Simulation summary

Q: What does r2SCAN + spin-orbit coupling give for free holes in silver magnesium aluminum fluoride AgMgAlF₆ (No. 163) (remark: The holes are so heavy that they may hop rather than move in bands, which the calculation assumes)?
A: The thermoelectric power (TEP) at 600 K with doping of 1e+18 per cubic centimetre is 860 μV/K, the thermoelectric power (TEP) at 600 K with doping of 1e+19 per cubic centimetre is 661 μV/K, the thermoelectric power (TEP) at 600 K with doping of 1e+20 per cubic centimetre is 463 μV/K and the thermoelectric power (TEP) at 600 K with doping of 1e+21 per cubic centimetre is 263 μV/K.

Task: estimate the HSE06 result for TiSrTeO₆ (No. 149).
Answer: calculated smallest direct band-gap energy Eg,dir 4.49 eV, calculated energy gap including spin-orbit interaction 4.30 eV and calculated lowest direct energy gap with spin–orbit effects 4.49 eV

Task: estimate the r2SCAN+rVV10 result for Ti₈C₅(011̄2) covered by TiN(100).
Answer: work of separation (WoS) 4.52 J/m2, minimum distance across the interface d_min 2.03 angstrom and work function of TiN minus that of Ti₈C₅ -1.21 eV

Q: What does r2SCAN+rVV10 give for BeGe2P2 (P-4)?
A: The atomic volume is 18.4 A^3/atom.

Task: estimate the r2SCAN with HSE06 band edges result for the point defect Hᵢ in BiSb₃O₉ (No. 11) (chemical potentials set by the host's decomposition products) (remark: further charges may be stable).
Answer: formation energy at the VBM for charge state +1 -2.40 eV

Task: estimate the r2SCAN result for Nd₃WO₉B (No. 173).
Answer: K/μ 2.22, speed of longitudinal sound waves 5.51 km s⁻¹, speed of sound (transverse waves) 2.92 km s⁻¹, average elastic wave velocity vm 3.26 km s⁻¹, Debye characteristic temperature 414 K and minimum lattice thermal conductivity 1.1 W/mK

Q: What does Boltzmann equation in PET-MAD, on a structure that the potential relaxed and DFT didn't give for ZnGa2O4 (Fd-3m) (temperature: 300)?
A: The off-diagonal share of the lattice thermal conductivity at room temperature in an MLIP-based BTE calculation is 4.00 %, the Γ_4ph/Γ_total of heat-carrying modes (300 K, BTE, ML potential) is 4.0 %, the phonon mean free path at which the normalized cumulative κL reaches 0.5 (BTE with an MLFF, T = 300 K) is 114.0 nm, the MLIP lattice thermal conductivity in the a direction at room temperature from the phonon BTE is 21.10 W/mK, the b-axis lattice thermal conductivity at room temperature (machine-learned interatomic potential, phonon BTE) is 21.10 W/mK and the κph ∥ c (300 K, BTE, ML potential) is 21.10 W/mK.
When it is measured, the thermal conductivity is 22.1 W/(m K) (spinel, single crystal, 298 K) and the thermal conductivity is 22.1 W/(m K) (single crystal, 295 K, laser flash diffusivity).

Q: What does PBEsol+DMFT at 600 K with a fixed double counting give for Fe₃Ca₃As₅P (No. 2) (double counting: fixed, bands: pbesol, kelvin: 600)?
A: The magnetic-ion character at the poorer band edge in DMFT, set to 0 if gapless or if a wide band determines the gap is 0.00 %.